Within DFT-r2SCAN, TiCuIn [No. 194] is found to have an In 5p orbital occupancy per atom of 2.8 and a centroid of the occupied In 5p PDOS (E_F = 0) of -2.89 eV.
La₄RhSi₃ [No. 25] was studied in DFT-r2SCAN, where its rhodium electric field gradient (V_zz) equals -7.34 ×10²¹ V/m² and its asymmetry parameter of the electric field gradient at Rh equals 0.59.
Within HSE06 + spin-orbit coupling, the InGaAs (In content 62.5%)/InAlAs (In content 37.5%) heterojunction, strained to In₀.₃₇₅Al₀.₆₂₅As (001) is found to have a ΔE_c (In₀.₃₇₅Al₀.₆₂₅As relative to In₀.₆₂₅Ga₀.₃₇₅As) of 0.772 eV, a ΔE_v (In₀.₆₂₅Ga₀.₃₇₅As relative to In₀.₃₇₅Al₀.₆₂₅As) of 0.397 eV, a calculated band gap E_g of In₀.₆₂₅Ga₀.₃₇₅As of 0.557 eV and a calculated band gap E_g of In₀.₃₇₅Al₀.₆₂₅As of 1.727 eV.
Within r2SCAN+U, VP₃O₉ [No. 19] is found to have a CBM effective mass of 38.00 m₀.
Sc₂PdAuGa₄ [No. 38] was studied in DFT-r2SCAN, where its Fermi-level density of states g(E_F) in the presence of SOC equals 0.25 per eV per atom.
Within DFT-r2SCAN, the neutral indium vacancy in Cu₆InO₈ [No. 225] (indium-rich environment) is found to have an unrelaxed defect formation energy of 7.73 eV.
the Al₂O₃/Ba₃Au interface was studied in r2SCAN with HSE06 band edges (remark: a learned potential made the glass; doubtful), where its hole barrier height equals 5.13 eV.
PdGaO₂ [No. 194] was studied in SevenNet-0 (machine-learned potential), where its polycrystalline shear modulus in the Voigt-Reuss-Hill approximation equals 61.95 GPa, its isotropic Young's modulus in the Voigt–Reuss–Hill (VRH) scheme equals 165.7 GPa, its C11 equals 235.5 GPa, its C12 equals 112.5 GPa, its C13 equals 106.5 GPa and its C33 equals 470.2 GPa.
Sr₂Ag₂In [No. 127] was studied in DFT-r2SCAN, where its position of the reflectivity dip equals 420 nm and its minimum reflectance of the dip equals 44 %.
Within DFT (LDA), the (100) face of YNiGe₂ [No. 63] (film thickness 8.1 Å) is found to have a vacuum work function of 4.1 eV.
Within r2SCAN+rVV10, La4Bi3Se [P2/c] is found to have a calculated SOC-corrected band gap of 0.00 eV.
Within DFT-r2SCAN, CsLiPt₈Cd₂In₁₃ [No. 129] is found to have a density of 10.22 g/cm3, an energy relative to the most stable decomposition products of 22 meV atom⁻¹, a cohesive energy (E_coh) of 3.78 eV/atom and an electronic density of states at the Fermi level N(E_F) of 0.33 per eV per atom.
NiSbO₂Cl [No. 11] was studied in r2SCAN+U+rVV10, where its mean net atomic charge of Ni from Bader analysis equals 1.30 e, its mean net atomic charge of Sb from Bader analysis equals 1.94 e, its mean net atomic charge of O from Bader analysis equals -1.28 e and its mean net atomic charge of Cl from Bader analysis equals -0.67 e.
Within DFT-r2SCAN, Fe₃Co₄Al [No. 123] is found to have a μ_0M of 1.90 T and a degree of spin polarisation at the Fermi energy of 74 %.
Within DFT-r2SCAN, Ra₂CaMoO₆ [No. 225] is found to have a density of 7.43 g/cm3 and a cohesive energy (E_coh) of 5.66 eV/atom.
a tetragonal AgInS₂(103)/tetragonal AgInSe₂(103) junction, fit 3 was studied in DFT-HSE06 (remark: not checked against measurements), where its ΔE_v (AgInS₂ relative to AgInSe₂) equals -0.32 eV and its ΔE_c (AgInS₂ relative to AgInSe₂) equals 0.25 eV.
SrCo(PO₄)₂ [No. 12] was studied in r2SCAN+U, where its stiffness matrix element C11 equals 142 GPa, its stiffness matrix element C12 equals 56.6 GPa, its stiffness matrix element C13 equals 29.9 GPa, its stiffness matrix element C22 equals 261 GPa, its stiffness matrix element C23 equals 67.2 GPa and its stiffness matrix element C33 equals 140 GPa.
LaCoSn₂Bi [No. 123] was studied in r2SCAN+rVV10, where its imaginary part of the interband dielectric function at 0.5 eV equals 35, its imaginary part of the interband dielectric function at 0.75 eV equals 24, its imaginary part of the interband dielectric function at 1 eV equals 22, its imaginary part of the interband dielectric function at 1.25 eV equals 44, its imaginary part of the interband dielectric function at 1.5 eV equals 39 and its imaginary part of the interband dielectric function at 2 eV equals 27.
CsCaAsO₄ [No. 11] was studied in DFT-r2SCAN, where its O 2p orbital occupancy per atom equals 5.1 and its barycentre of the filled part of the O 2p band referenced to the valence band edge E_v equals -1.60 eV.
The (100) surface of Sr2V2O7 [P-1] (ending in O over O and O, from the bulk band edges) was studied in DFT-HSE06, where its E_vac − E_VBM equals 7.5 eV.
Holes in LiLa2TaO6 [P21/c] was studied in r2SCAN + spin-orbit coupling, where its peak relaxation-time-normalized power factor at 300 K equals 19 ×10¹⁰ W/(m K² s), its peak relaxation-time-normalized power factor at 600 K equals 18 ×10¹⁰ W/(m K² s) and its peak relaxation-time-normalized power factor at 900 K equals 17 ×10¹⁰ W/(m K² s).
Within DFT-HSE06, AuPO₄ [No. 15] is found to have a calculated bandgap energy of 3.6 eV.
BaY₂Te₄ [No. 63] (600 K) was studied in r2SCAN+rVV10, where its phonon thermal conductivity equals 0.65 W m⁻¹ K⁻¹, its lattice thermal conductivity κ_pure of isotopically pure material equals 0.66 W m⁻¹ K⁻¹, its κ_ph with boundary scattering for 100 nm grains equals 0.60 W m⁻¹ K⁻¹, its lattice contribution to the thermal diffusivity equals 0.56 mm²/s, its isochoric volumetric heat capacity equals 1.16 MJ/(m³ K) and its mode-heat-capacity-weighted average anharmonic linewidth as a percentage of frequency equals 6.0.
Within PET-OMat-S (machine-learned potential), Au₄CuSi [No. 123] is found to have a C44 of 14.52 GPa, a VRH Poisson's ratio of 0.462, a longitudinal sound velocity v_l (polycrystalline) of 2.934 km s⁻¹, a polycrystalline transverse sound velocity of 0.780 km s⁻¹ and a Debye temperature (elastic) of 100.9 K.
Hg₃S₂F₂ [No. 199] was studied in DFT-HSE06, where its calculated direct band gap equals 3.38 eV and its calculated SOC-corrected band gap equals 3.23 eV.
Within MS-PBEl, the (110) face of TiTaWAl [No. 99] (film thickness 11.5 Å) is found to have a calculated bandgap energy of 0.0 eV.
YSc3CNS2 [C2/m] was studied in r2SCAN+D3(BJ), where its mean atomic volume equals 16 A^3/atom.
Within DFT-r2SCAN, Hf₂AlN MAX phase [No. 194] is found to have a calculated bandgap energy of 0.0 eV.
Ag₃ClF₅ [No. 12] was studied in DFT-r2SCAN, where its net magnetic moment μ equals 0.0 μ_B/atom.
BiSc₃Te₂ [No. 166] was studied in r2SCAN+rVV10, where its mean atomic volume equals 26 A^3/atom.
Within MACE-MPA-0 (machine-learned potential), Y₂N [No. 166] (remark: without LO-TO splitting) is found to have a maximum zone-center phonon frequency (no LO-TO splitting) of 348 cm-1.
Experimentally, LuPO4 (I41/amd) has a volume of 11.45 Å³/atom (diffraction). Within r2SCANh, zircon-type LuPO4 [I41/amd] is found to have a mean atomic volume of 11 A^3/atom.